According to MS2, rhombohedral ordered In0.2Al0.8P0.8As0.2 [R3m] has a calculated E_g (direct) of 2.557 eV. According to HSE06, InGa3Al2As2Sb4 [P1] (+2% uniaxial strain along [010], other dimensions held) has a calculated E_g (direct) of 0.836 eV, a strain energy of 4.079 meV/atom and a σ_uniaxial (tensile > 0) of 2.283 GPa. According to HISS+SOC, monoclinic Au2GaScO6 [P2/m] has a calculated E_g (direct) of 3.664 eV. At the HSE06 level, monoclinic HgCdMgTe3 [Cm] shows a calculated E_g (direct) of 1.489 eV. At the r²SCAN level, a (100) film of ordered Cd0.5Hg0.5S (around 10 Å thick, {110} surface in the parent cubic setting, substitutional Te on the outermost S sites) shows a calculated E_g (direct) of 0.752 eV. At the HSE06@PBE level, rhombohedral MgS2 [R-3m] shows a calculated E_g (direct) of 2.123 eV. At the evGW0@r2SCAN level, monoclinic C10H6B2F4N4 [C2/m] shows a calculated E_g (direct) of 7.089 eV. At the LDA level, monoclinic PtTeCl2 [P21/m] shows a calculated E_g (direct) of 1.606 eV. According to rev-vdW-DF2, rhombohedral dithallium oxide [R-3m] (+1.5% [11-20] uniaxial strain, lateral dimensions fixed) has a calculated E_g (direct) of 0.490 eV. At the HISS level, pyrite-type platinum dinitride ((001) in-plane biaxial strain of +1.6%, no out-of-plane cell relaxation) shows a calculated E_g (direct) of 3.109 eV and a directionally averaged hole effective mass (harmonic mean) of 0.278 m_0. At the DD-PBE0 level, HfGeO4 [I-4m2] (on the lattice of HfSnO4) shows a calculated E_g (direct) of 4.520 eV. According to HSE06+D3(BJ), C6H2F4O2 [P21/c] (+3% biaxial strain in the (010) plane) has a calculated E_g (direct) of 4.320 eV, a strain energy of 1.786 meV/atom and an average in-plane stress (tensile positive) of 0.837 GPa. At the SOGGA level, trigonal GaAs5Se6Te3 [P3m1] (+3% (0001) biaxial strain) shows a calculated E_g (direct) of 0.363 eV. At the LDA level, orthorhombic plumbous bromide shows a calculated E_g (direct) of 3.119 eV. In the lab, PbBr2 (Pnma) shows an optical gap of 3.93 eV (8 K, two-photon excitation spectroscopy). At the SOGGA level, monoclinic aluminium orthophosphate [P21] shows a calculated E_g (direct) of 5.574 eV. According to evGW0@r2SCAN, C2H8N2 [P21/c] (at 2 GPa) has a calculated E_g (direct) of 7.480 eV. According to HSE06+D3, tetragonal carbon tet [I-42m] has a calculated E_g (direct) of 6.248 eV. According to HSE06, AlSb [F-43m] (-3% uniaxial strain along [111]) has a calculated E_g (direct) of 2.067 eV. When unstrained AlSb (zincblende, F-43m) is measured, the smallest direct gap is 2.22 eV. According to HSE06, orthorhombic ordered In0.8Al0.2P0.8As0.2 [Imm2] (in the unit cell of In4AlP4Sb) has a calculated E_g (direct) of 1.205 eV. According to evGW0@r2SCAN, trigonal InZnRbCl6 [P312] (in the unit cell of CsZnInCl6) has a calculated E_g (direct) of 6.897 eV. At the HSEsol level, tetragonal ordered Sc0.875In0.125N [I4/mmm] shows a calculated E_g (direct) of 1.139 eV. At the PBEsol+D3(BJ) level, trigonal silver thioaluminate [P3m1] shows a calculated E_g (direct) of 1.735 eV. Experimentally, AgAlS2 (chalcopyrite, I-42d) has a band gap of 3.13 eV. At the HSE06 level, tetragonal tin(IV) oxide [I-42d] shows a calculated E_g (direct) of 4.135 eV. Measurements on SnO2 (P42/mnm) find a band gap of 3.6 eV (n-type). At the r2SCAN+rVV10 level, Mg8TiSi3S16 [Pm] shows a calculated E_g (direct) of 2.583 eV.